compound, symmetry, experiment, theory, "volume per atom at 300 K (SCPH, PBEsol-corrected ML potential) [Å3/atom]", "lattice anharmonicity σ from SCPH at 300 K, structure optimised using a machine-learned force field with a PBEsol correction"
AcBr3, P6_3/m, volume = 33.06 Å³/atom (diffraction), "self-consistent phonons (a learned potential corrected by PBEsol, on DFT's structure as the potential relaxed it when warm)", 33.15, 0.26